Formula & Symmetry & Case & Theory & Result & measured \\
\hline
CrP4 & C2/c & - & LAK & lattice constant a 5.255 Å; lattice constant b 11.001 Å; lattice constant c 6.244 Å; cell angle β 113.17 degrees & a = 5.192, b = 10.761, c = 5.77 Å (powder X-ray diffraction, on the paper's own axes) \\
ordered ZrMo$_{1.5}$W$_{0.5}$O$_{8}$ & P1 & - & r2SCAN meta-GGA & lattice constant a 6.991 Å; lattice constant b 6.997 Å; lattice constant c 7.489 Å; density 5.258 g/cm³; mean distance to the nearest neighbour 1.834 Å; shortest distance from W to its first shell of neighbours 1.717 Å & - \\
K3Ta2AsSe11 & Cc & - & AM05 & lattice constant a 14.977 Å; lattice constant b 13.389 Å; lattice constant c 9.901 Å; cell angle β 98.23 degrees & - \\
InMg$_{2}$N$_{4}$Sb & Pmn2$_{1}$ & arsenic substituting for antimony, 1 in 4 & r2SCAN meta-GGA & lattice constant a 6.775 Å; lattice constant b 5.906 Å; lattice constant c 5.451 Å; mean distance from the doped site to its 4 nearest neighbours 1.822 Å; change in volume per atom -2.088 % & - \\
S$_{2}$Se$_{2}$SnV & P$\bar{3}$m1 & +1% biaxial strain in the (0001) plane & rVV10 & lattice constant a 3.655 Å; lattice constant c 11.75 Å; density 4.785 g/cm³; mean distance to the nearest neighbour 2.587 Å; shortest distance from S to its first shell of neighbours 2.602 Å; longest distance from S to its first shell of neighbours 2.602 Å & - \\
Ba$_{2}$O$_{6}$ScV & Fm$\bar{3}$m & - & PBE+U & lattice constant a 8.124 Å & - \\
NaCl-type BrK & - & - & PBE0 & lattice constant a 6.661 Å & a = 6.59 Å (rock salt, single crystal, X-ray diffraction) \\
Cu2B2S2TeSe & C2 & - & HSE06 hybrid DFT & lattice constant a 10.78 Å; lattice constant b 5.129 Å; lattice constant c 5.479 Å; density 5.250 g/cm³; mean distance to the nearest neighbour 2.107 Å; β of the conventional cell 118.9 ° & - \\
C$_{28}$H$_{24}$N$_{2}$O$_{4}$S$_{4}$ & P$\bar{1}$ & at 2 GPa & r²SCAN+D3(BJ) & lattice constant a 4.525 Å; lattice constant b 10.65 Å; lattice constant c 12.25 Å; density 1.713 g/cm³; mean distance to the nearest neighbour 1.201 Å; shortest distance from C to its first shell of neighbours 1.078 Å & - \\
titanite-type CaO$_{5}$Si$_{2}$ & - & - & r²SCAN+D3 & lattice constant a 6.323 Å; lattice constant b 8.372 Å; lattice constant c 6.537 Å; cell angle β 113.18 degrees & a = 6.342 Å (single crystal, single-crystal X-ray diffraction at room pressure, on the paper's own axes) \\
rhombohedral GaLaO$_{3}$ & - & - & HSE06 hybrid DFT & lattice constant a 5.532 Å; lattice constant c 13.32 Å; density 7.239 g/cm³; mean distance to the nearest neighbour 2.064 Å; shortest distance from Ga to its first shell of neighbours 1.978 Å; longest distance from Ga to its first shell of neighbours 1.978 Å & a = 5.543, c = 13.437 Å (trigonal); GaLaO3 (perovskite, Pnma): density = 7.208 g/cm³ (from unit-cell volume) \\
B1 NZr & - & - & revPBE & lattice constant a 4.612 Å & a = 4.61 Å (rock salt) \\
FeSi-type GaPd & - & - & r2SCAN meta-GGA & lattice constant a 4.904 Å; density 9.923 g/cm³; mean distance to the nearest neighbour 2.542 Å; shortest distance between two atoms 2.542 Å & a = 4.89 Å (powder X-ray diffraction) \\
post-perovskite Fe$_{2}$O$_{3}$ & Cmcm & - & r2SCAN meta-GGA & lattice constant a 2.836 Å; lattice constant b 9.402 Å; lattice constant c 7.198 Å; density 5.527 g/cm³; mean distance to the nearest neighbour 2.007 Å; shortest distance from Fe to its first shell of neighbours 2.002 Å & Fe2O3 (α (hematite), R-3c): density = 5.26 g/cm³ \\
NbS$_{3}$-I & P$\bar{1}$ & tungsten substituting for niobium (site 2 of 2), 1 in 8 & r²SCAN+D3(BJ) & lattice constant a 4.948 Å; lattice constant b 6.724 Å; lattice constant c 9.083 Å; mean distance from the doped site to its 8 nearest neighbours 2.516 Å; change in volume per atom -1.526 % & - \\
Cr$_{2}$N$_{4}$NbW$_{4}$Zr & I4mm & +1.2% uniaxial strain along [001] & r2SCAN meta-GGA & lattice constant a 4.302 Å; lattice constant c 15.37 Å; density 12.61 g/cm³; mean distance to the nearest neighbour 2.125 Å; shortest distance from Cr to its first shell of neighbours 1.954 Å; longest distance from Cr to its first shell of neighbours 1.996 Å & - \\
H$_{3}$O$_{4}$P & P2$_{1}$/c & - & SCAN & lattice constant a 5.752 Å; lattice constant b 4.761 Å; lattice constant c 11.565 Å; cell angle β 95.59 degrees & - \\
TaTi2SiC4 & P3m1 & N substituting for C (next to 3 Si and 1 Ta), 1 in 16 & r2SCAN meta-GGA & lattice constant a 3.263 Å; lattice constant c 10.96 Å; mean distance from the doped site to its 4 nearest neighbours 2.046 Å; change in volume per atom -0.519 % & - \\
CrCsSe$_{2}$ & R$\bar{3}$m & - & DFT (PBEsol) & lattice constant a 3.855 Å; lattice constant c 23.53 Å; density 5.639 g/cm³; mean distance to the nearest neighbour 2.787 Å & - \\
AlCr$_{8}$Zr$_{3}$ & P3m1 & - & r2SCAN meta-GGA & lattice constant a 4.987 Å; lattice constant c 8.020 Å & - \\
C15 Cr$_{2}$Zr & - & - & PBE+D3 & lattice constant a 7.062 Å & a = 7.204 Å (C15) \\
As$_{4}$Ga$_{2}$In$_{5}$Sb$_{3}$ & R3m & -1.2% uniaxial strain along [0001] & r2SCAN meta-GGA & lattice constant a 4.385 Å; lattice constant c 74.25 Å; density 5.555 g/cm³; mean distance to the nearest neighbour 2.625 Å; shortest distance from In to its first shell of neighbours 2.621 Å; longest distance from In to its first shell of neighbours 2.810 Å & - \\
Mg$_{2}$Ti$_{3}$ & R$\bar{3}$m & - & r2SCAN meta-GGA & lattice constant a 4.743 Å; lattice constant c 14.54 Å; density 3.382 g/cm³; mean distance to the nearest neighbour 2.864 Å; shortest distance from Ti to its first shell of neighbours 2.869 Å; longest distance from Ti to its first shell of neighbours 2.970 Å & - \\
Pd$_{2}$Sb & Cc & arsenic substituting for antimony (9-fold site), 1 in 12 & r2SCAN meta-GGA & lattice constant a 3.456 Å; lattice constant b 17.45 Å; lattice constant c 6.935 Å; mean distance from the doped site to its 9 nearest neighbours 2.663 Å; change in volume per atom -0.908 % & - \\
C$_{3}$Nb$_{4}$TaV & P3m1 & - & DFT (PBEsol) & lattice constant a 3.077 Å; lattice constant c 14.58 Å; density 8.883 g/cm³; mean distance to the nearest neighbour 2.147 Å & - \\
Ga$_{2}$Se$_{2}$Te & I4$_{1}$md & antimony substituting for tellurium, 1 in 6 & HSE06 hybrid DFT & lattice constant a 7.361 Å; lattice constant c 10.89 Å; mean distance from the doped site to its 2 nearest neighbours 2.634 Å; change in volume per atom -0.058 % & - \\
AgAlSTe & C2 & I212121 order & r2SCAN meta-GGA & lattice constant a 8.613 Å; lattice constant b 11.06 Å; lattice constant c 5.894 Å; density 4.777 g/cm³; mean distance to the nearest neighbour 2.450 Å & - \\
BFe$_{2}$O$_{12}$P$_{3}$ & P6$_{3}$/m & - & HSE06+D3 & lattice constant a 8.005 Å; lattice constant c 7.392 Å & a = 8.035, c = 7.416 Å (293 K, diffraction) \\
OZr$_{3}$ & P6$_{3}$22 & cobalt substituting for zirconium, 1 in 18 & r2SCAN meta-GGA & lattice constant a 5.650 Å; lattice constant c 5.164 Å; mean distance from the doped site to its 2 nearest neighbours 2.647 Å; change in volume per atom -0.867 % & - \\
Hf3Zr3PdSb2 & P-62m & +1.5% biaxial strain in the (0001) plane & r2SCAN meta-GGA & lattice constant a 7.902 Å; lattice constant c 3.638 Å; density 9.784 g/cm³; mean distance to the nearest neighbour 2.864 Å; shortest distance from Zr to its first shell of neighbours 3.013 Å; longest distance from Zr to its first shell of neighbours 3.638 Å & - \\
orthorhombic O$_{3}$SnSr & Pnma & barium substituting for strontium, 1 in 8 & r2SCAN meta-GGA & lattice constant a 5.745 Å; lattice constant b 8.110 Å; lattice constant c 5.743 Å; mean distance from the doped site to its 8 nearest neighbours 2.787 Å; change in volume per atom 0.916 % & - \\
At$_{6}$Fr$_{2}$Th & Fm$\bar{3}$m & chlorine substituting for astatine, 1 in 24 & r2SCAN meta-GGA & lattice constant a 12.47 Å; mean distance from the doped site to its nearest neighbour 2.635 Å; change in volume per atom -0.812 % & - \\